Simulation summary

compound  space group  functional  result  observed
BaNi2P2  I4/mmm  r2SCAN meta-GGA  electron phonon coupling lambda 0.65; three lowest branches share of lambda 24 %; superconducting temperature 3.4 K; superconducting temperature anisotropic 3.7 K; superconducting temperature by McMillan's formula 3.8 K; superconducting temperature by Allen and Dynes formula 4.0 K  superconducting temperature 3 K
Heusler Zn2AuAg  -  PBEsol with spin–orbit coupling  electron phonon coupling lambda 0.45; three lowest branches share of lambda 56 %; superconducting temperature 0.29 K; superconducting temperature anisotropic 0.34 K; superconducting temperature by McMillan's formula 0.36 K; superconducting temperature by Allen and Dynes formula 0.37 K  -
GaTa2C MAX phase  -  PBEsol with spin–orbit coupling  electron phonon coupling lambda 0.41; three lowest branches share of lambda 19 %; superconducting temperature 0.46 K; superconducting temperature anisotropic 0.50 K; superconducting temperature by McMillan's formula 0.52 K; superconducting temperature by Allen and Dynes formula 0.53 K  -
IrMg3  P63cm, no. 185  PBEsol with spin–orbit coupling  electron phonon coupling lambda 0.22; three lowest branches share of lambda 18 %; superconducting temperature 0.00 K; superconducting temperature anisotropic 0.00 K; Sommerfeld coefficient with phonon enhancement 4.2 mJ/(K² mol of formula units); states of both spins at Fermi level 0.37 per eV per atom  -
Pt2Ge  I4/mmm, no. 139  PBEsol with spin–orbit coupling  electron phonon coupling lambda 0.29; three lowest branches share of lambda 73 %; superconducting temperature 0.00 K; superconducting temperature anisotropic 0.11 K; Sommerfeld coefficient with phonon enhancement 2.5 mJ/(K² mol of formula units); states of both spins at Fermi level 0.27 per eV per atom  -
Sr2N (distrontium nitride)  R-3m, no. 166  r2SCAN meta-GGA  electron phonon coupling lambda 0.08; three lowest branches share of lambda 32 %; superconducting temperature 0.00 K; superconducting temperature anisotropic 0.00 K; Sommerfeld coefficient with phonon enhancement 2.2 mJ/(K² mol of formula units); states of both spins at Fermi level 0.29 per eV per atom  -
Al4Ca  I4/mmm, no. 139  r2SCAN meta-GGA  electron phonon coupling lambda 0.42; three lowest branches share of lambda 49 %; superconducting temperature 0.34 K; superconducting temperature anisotropic 0.45 K; superconducting temperature by McMillan's formula 0.43 K; superconducting temperature by Allen and Dynes formula 0.44 K  -
Zr2Sb  I4/mmm  r2SCAN meta-GGA  electron phonon coupling lambda 0.42; three lowest branches share of lambda 36 %; superconducting temperature 0.30 K; superconducting temperature anisotropic 0.61 K; superconducting temperature by McMillan's formula 0.38 K; superconducting temperature by Allen and Dynes formula 0.38 K  -